chalcopyrite-ordered GaSb0.5As0.5; r2SCAN meta-GGA; V/N: 25.6 Å3/atom
LiCoSi (Pnma, No. 62); r2SCAN meta-GGA; V/N: 10.8 Å3/atom
HfZrAl (P63/mmc); r2SCAN meta-GGA; V/N: 20.1 Å3/atom
spinel trigermanium tetranitride, at 5 GPa; MACE-MPA-0 (machine-learned potential); V/N: 10.0 Å3/atom
MnFeRhGe (F-43m), -2.4% biaxial strain in the (111) plane; PET-OMat-S (machine-learned potential); V/N: 12.5 Å3/atom
Y2Cu15Al2 (R-3m, No. 166); r2SCAN meta-GGA; V/N: 13.7 Å3/atom
Cs8AgAuBr6 (Immm, No. 71); HSE06 hybrid DFT; V/N: 51.0 Å3/atom
Ba10Ni5O17 (Immm); r2SCAN meta-GGA; V/N: 16.0 Å3/atom
Ag2HgI4 (I-4); r2SCAN+rVV10; V/N: 36.3 Å3/atom [observed: volume 36.01 Å³/atom (diffraction)]
CsNaSeF6 (P312, No. 149); PET-MAD-S 1.6 (machine-learned potential); V/N: 20.2 Å3/atom
FeRh4CuGa2 (P4/mmm); DFT (PBEsol); V/N: 13.0 Å3/atom
Ta6NiRu (Pm-3, No. 200); r2SCAN meta-GGA; V/N: 16.6 Å3/atom
Al2CO (I-42d); AM05; V/N: 11.3 Å3/atom
Ti3SnO7 (P21/m); HSE06 hybrid DFT; V/N: 11.9 Å3/atom
vacancy-ordered double perovskite rubidium hexaiodoplatinate(IV); vdW-DF-cx; V/N: 38.5 Å3/atom [observed: volume 39.20 Å³/atom (diffraction)]
ScFe2GaC (Cmcm, No. 63); r2SCAN meta-GGA; V/N: 13.1 Å3/atom
YZrPd2 (Amm2, No. 38); PET-MAD-S 1.6 (machine-learned potential); V/N: 20.6 Å3/atom
NaMg4(AsO4)3 (I-42d, No. 122); r2SCAN meta-GGA; V/N: 11.1 Å3/atom [observed: volume 11.18 Å³/atom (293 K, diffraction)]
IrGe13Si17P (Pm, No. 6); r2SCAN meta-GGA; V/N: 20.9 Å3/atom
antiperovskite Sc3InN (Pm-3m, No. 221); r2SCAN+D3(BJ); V/N: 17.4 Å3/atom [observed: volume 17.60 Å³/atom (diffraction)]
quadruple perovskite DyCu3Fe4O12 (Im-3, No. 204); r2SCAN+U; V/N: 10.0 Å3/atom [observed: volume 9.78 Å³/atom (300 K, diffraction)]
NiAg4Al5 (P3m1, No. 156), biaxial ε∥ = -2%, (0001) plane; r2SCAN meta-GGA; V/N: 15.3 Å3/atom
KNaMnH6 (I-4m2, No. 119); PET-OMat-S (machine-learned potential); V/N: 13.4 Å3/atom
La8Co4In (C2/m, No. 12); r2SCAN meta-GGA; V/N: 27.8 Å3/atom